{"compound": "monoclinic Mn1 O5 P1 Zn1", "space_group": "C2/c, no. 15", "method": "r2SCAN+U and HSE06", "electronic permittivity": 3.57, "ionic permittivity": 8.95, "refractive index": 1.89, "birefringence": 0.200, "reflectance below the gap": 0.095, "electronic polarisability [Å³ per formula unit]": 9.94}
{"compound": "Sm2O2Te", "space_group": "I4/mmm", "method": "HSE", "electronic permittivity": 6.11, "refractive index": 2.47, "birefringence": 0.272, "reflectance below the gap": 0.180, "electronic polarisability [Å³ per formula unit]": 15.4}
{"compound": "Ca3Ga2Ge3O12", "space_group": "Ia-3d", "method": "r²SCAN", "electronic permittivity": 3.50, "ionic permittivity": 6.49, "refractive index": 1.87, "birefringence": 0.000, "reflectance below the gap": 0.092, "electronic polarisability [Å³ per formula unit]": 24.9, "expt.": "refractive index = 1.814 (powder, at 589 nm, grain immersion)"}
{"compound": "cubic As4 Ge3", "space_group": "P-43m, no. 215", "method": "HSE", "electronic permittivity": 15.5, "refractive index": 3.93, "birefringence": 0.000, "reflectance below the gap": 0.353, "electronic polarisability [Å³ per formula unit]": 32.2}